Simulation summary

compound	symmetry	case	functional	remark	result	experiment
amorphous Al38Hf32Sc16Ta14 oxide	-	-	r2SCAN+rVV10	a learned potential made the glass	harmonic lattice specific heat CV at 100 K 0.143 kJ/(kg K); harmonic lattice specific heat CV at 150 K 0.225 kJ/(kg K); harmonic lattice specific heat CV at 200 K 0.293 kJ/(kg K); harmonic lattice specific heat CV at 250 K 0.346 kJ/(kg K); harmonic lattice specific heat CV at 300 K 0.386 kJ/(kg K); harmonic lattice specific heat CV at 400 K 0.439 kJ/(kg K)	-
In3Te2Se	I4/mmm	-	r2SCAN+rVV10	-	root-mean-square displacement of In along one axis at 0 K 0.046 Å; root-mean-square displacement of Te along one axis at 0 K 0.041 Å; root-mean-square displacement of Se along one axis at 0 K 0.051 Å	-
YAu2Mg2	I4/mmm	on the lattice of YAu2Al2	DFT-r2SCAN	-	DOS within ~0.2 eV of EF 0.506 states/eV per atom; ħω_p (directional average) 6.335 eV; intraband plasma energy for polarisation parallel to the basal plane 6.537 eV; intraband plasma energy for polarisation parallel to the c axis 5.910 eV; ρ0λ averaged over transport directions 9.596 10⁻¹⁶ Ω m²; resistivity–mean free path product in the basal plane 8.695 10⁻¹⁶ Ω m²	-
MnNi4Cu	P21/m	-	DFT-r2SCAN	-	Mn magnetic moment 3.58 Bohr magnetons; Cu magnetic moment 0.06 Bohr magnetons	-
MgZn6Ga8	R-3	-	DFT-r2SCAN	-	reflectivity at 450 nm 83 %; reflectivity at 550 nm 85 %; reflectivity at 633 nm 84 %; reflectivity at 650 nm 84 %	-
Mn2FeNi	Pmm2	-	DFT-PBEsol	-	enthalpy of formation -0.01 eV/atom	-
Fe4C	Cmmm	-	r2SCAN with spin-orbit coupling, self-consistent	-	self-consistent r2SCAN magnetocrystalline anisotropy constant K 0.39 MJ/m³; magnetocrystalline anisotropy energy per magnetic site in r2SCAN with self-consistent spin-orbit coupling 0.032 meV	-
orthorhombic PdS2	Pbca	electrons as charge carriers	r2SCAN + SOC	The undoped crystal's own electrons and holes change the coefficient by 10 μV/K or more up to 10¹⁹ per cm³ at 300 K, up to 10²⁰ at 600 K and up to 10²⁰ at 900 K, and the second set's often at heavier doping and lower temperature too. Those values hang on the gap, and on giving electrons and holes the same relaxation time. r2SCAN usually makes a gap too narrow. HSE06 gives these bands a gap of 0.86 eV	thermoelectric power at 300 K and a carrier density of 1e+18 cm⁻³ -68 uV/K; thermoelectric power at 300 K and a carrier density of 1e+19 cm⁻³ -173 uV/K; thermoelectric power at 300 K and a carrier density of 1e+20 cm⁻³ -174 uV/K; thermoelectric power at 300 K and a carrier density of 1e+21 cm⁻³ -70 uV/K	-
leiteite (ZnAs2O4)	-	-	r2SCAN+rVV10	-	mean force-constant self-term for Zn 172 N/m; mean force-constant self-term for As 388 N/m; mean force-constant self-term for O 234 N/m	-
C2/c FeSiO3 clinopyroxene	-	-	r2SCAN+U	-	K0 83 GPa	bulk modulus = 113 GPa (clinoferrosilite, C2/c, single crystal, isothermal, third-order Birch-Murnaghan fit, high-pressure phase extrapolated to zero pressure, high-pressure single-crystal XRD)
Y2CuAgGa2	P3m1	-	DFT-r2SCAN	-	K0 84 GPa	-
NaCa2C3H	P4/mbm	-	DFT-r2SCAN	-	atomic volume 13.3 A^3/atom	-
BiIn2Te4	P4/nnc	electrons as charge carriers	HSE06 + SOC	-	peak thermoelectric power factor per relaxation time at 300 K 5.9 ×10¹⁰ W/(m K² s); peak thermoelectric power factor per relaxation time at 600 K 6.4 ×10¹⁰ W/(m K² s); peak thermoelectric power factor per relaxation time at 900 K 6.6 ×10¹⁰ W/(m K² s)	-
P6/mmm TaB2(0001) on F-43m ZnSe(110)	-	-	r2SCAN+rVV10 with HSE06 band edges	this method failed a lab check: a barrier's change between two metals on one substrate	n-type barrier height 0.22 eV; p-type barrier height 2.12 eV	-
Zr6TaZn5	Immm	-	DFT-r2SCAN	-	plasma frequency 2.58 eV; rms Fermi velocity ⟨v_F²⟩^(1/2) 2.22 ×10⁵ m/s; ρ0λ product 17.4 ×10⁻¹⁶ Ω m²; minimum unscreened plasma frequency 2.50 eV; highest plasma frequency ωp in any direction 2.62 eV; ρλ product along the best axis 16.6 ×10⁻¹⁶ Ω m²	-
ZrF4	P21/c	(001) surface, F-terminated, with F and Zr beneath, from the bulk band edges	DFT-HSE06	-	CBM depth below vacuum 4.98 eV	-
Th2Zn17	R-3m	-	DFT-r2SCAN	-	atomic volume 15.9 A^3/atom	volume = 16.35 Å³/atom (diffraction)
AlN (10-10) contacted by AuZn	-	-	DFT-r2SCAN	-	interface energy 1.61 J/m^2	-
Ta2W2Ir	I4/mmm	-	DFT-r2SCAN	-	enthalpy of formation -0.24 eV/atom	-
Ga8Ge	Fmmm	-	DFT-r2SCAN	-	optical absorption per unit volume of a small spherical particle in water between 400 and 700 nm 3.6 μm²/μm³; optical absorption per unit volume of a small spherical particle in water between 700 and 1350 nm 0.85 μm²/μm³	-
Re2SCl8	C2/m	-	r2SCAN+rVV10	-	energy above hull (E_hull) 82 meV atom⁻¹; crystal binding energy relative to isolated atoms 3.43 eV/atom; theoretical density 3.87 g/cm3; ΔHf (incl. SOC) -0.739 eV/atom	-
VRh3	Pm-3m	-	PET-OMat-S (machine-learned potential)	-	atomic volume 13.7 A^3/atom	volume = 13.66 Å³/atom (diffraction)
ScMg3In	R3m	-	DFT-r2SCAN	-	density of states at the Fermi level 0.67 per eV per atom	-
Yb2GeS4	P21/m	-	DFT-r2SCAN	-	atomic volume 22.3 A^3/atom	-